Computed values

With RPBE, we obtain for a (10-10)-oriented surface of WC-type HfS (P-6m2, hexagonal) a RPBE-calculated carbon adsorption energy ΔE_C* of 1.15 eV.
With r²SCAN, we obtain for SmLuS3 (Cmcm, orthorhombic) a hole effective mass along the c axis of 0.35 mₑ, a hole effective mass along b of 1.4 mₑ and a m_h* along a of 1.5 mₑ.
Calculations on In4AlP4Sb (R3m) (on the lattice of In4AlAs4Sb) with PET-OMat-S (machine-learned potential) (remark: without LO-TO splitting) yield a highest phonon wavenumber at q = 0 (without LO–TO splitting) of 372 cm⁻¹.
With r²SCAN, we obtain for PbYCuS3 (Pnma) a Bader volume averaged over Pb sites of 23.6 Å3, a Bader volume averaged over Y sites of 14.2 Å3, a Bader volume averaged over Cu sites of 13.0 Å3 and a Bader volume averaged over S sites of 26.6 Å3.
With r²SCAN, we obtain for MgSn(PO4)2 (C2/m, monoclinic) (at T = 600 K) a median group speed of heat-carrying modes in the direction of poorest heat conduction of 2.0 km/s and a median relaxation time of heat-carrying phonons along the lowest-κ direction of 3.0 ps.
With r²SCAN, we obtain for a neutral vacancy on the S sublattice in InS (Pnnm, orthorhombic) (sulfur-rich environment) a ΔE_f without atomic relaxation of 3.10 eV and a total moment difference (final − initial) of 0.0 μB.
With r²SCAN, we obtain for a (131)-oriented surface of Hf3P (Cmcm, orthorhombic) a work function Φ of 3.78 eV.
Calculations on SrPd3O6 (Cmmm) with Boltzmann equation in r2SCAN (remark: without scattering by electrons) yield a κ_L,max/κ_L,min at 300 K (r2SCAN, BTE) of 1.10, a r2SCAN BTE phonon thermal conductivity κ_ph in the direction of poorest heat conduction at 300 K of 33.54 W/mK and a directionally averaged lattice thermal conductivity κ_L at 300 K from the r2SCAN phonon BTE of 35.33 W/mK.
Calculations on Co2RhAl3 (P4/mmm, tetragonal) with r²SCAN yield an optical absorption per unit volume of a small spherical particle in water between 400 and 700 nm of 19 μm²/μm³ and an optical absorption per unit volume of a small spherical particle in water between 700 and 1350 nm of 6.9 μm²/μm³.
With LDA, we obtain for Rh (Im-3m, cubic) an average electron speed at the Fermi level of 3.183 10⁵ m/s and a spin polarisation in the vicinity of the Fermi level of -23.69 %.
In experiments on NdIr2 (Fd-3m), the formation enthalpy is -203 kJ/mol (by direct synthesis calorimetry). Calculations on cubic Laves phase NdIr2 with r2SCAN-L yield a formation energy per atom of -0.77 eV per atom.
Calculations on BaCa2Ga2Al3 (P6_3/mmc, hexagonal) with r²SCAN yield a bulk modulus B of 49 GPa.